Simulation summary

beta-AgI [P63mc]; r²SCAN; formation enthalpy: -0.3 eV atom⁻¹ [experiment: formation enthalpy -62 kJ/mol, or -0.32 eV per atom (at 298 K, from a thermochemical table)]
Fe5CrO8 [C2/m]; r²SCAN+U; formation enthalpy: -1.8 eV atom⁻¹
EuSO4 [I-42m]; r²SCAN+rVV10; formation enthalpy: -2.4 eV atom⁻¹
hexagonal Cs$_3$Sb$_7$ [#173]; r²SCAN; formation enthalpy: -0.4 eV atom⁻¹
orthorhombic MgInSn$_4$ [#47]; r²SCAN; formation enthalpy: 0.1 eV atom⁻¹
monoclinic LiTiCl$_4$ [#5]; r²SCAN+rVV10; formation enthalpy: -2.0 eV atom⁻¹
orthorhombic Mg$_2$PtO$_4$ [#65]; r²SCAN; formation enthalpy: -2.0 eV atom⁻¹
trigonal IrCuAl [#156]; r²SCAN; formation enthalpy: -0.2 eV atom⁻¹
tetragonal YAu$_2$Si$_2$ [#139], no spin; r²SCAN; formation enthalpy: -0.6 eV atom⁻¹
AlTaO4 [P21/c]; r²SCAN; formation enthalpy: -3.1 eV atom⁻¹
PbSb2O6 [P-31m]; r²SCAN; formation enthalpy: -1.6 eV atom⁻¹
NaLuTiO4 [P4/nmm]; HSE; formation enthalpy: -3.0 eV atom⁻¹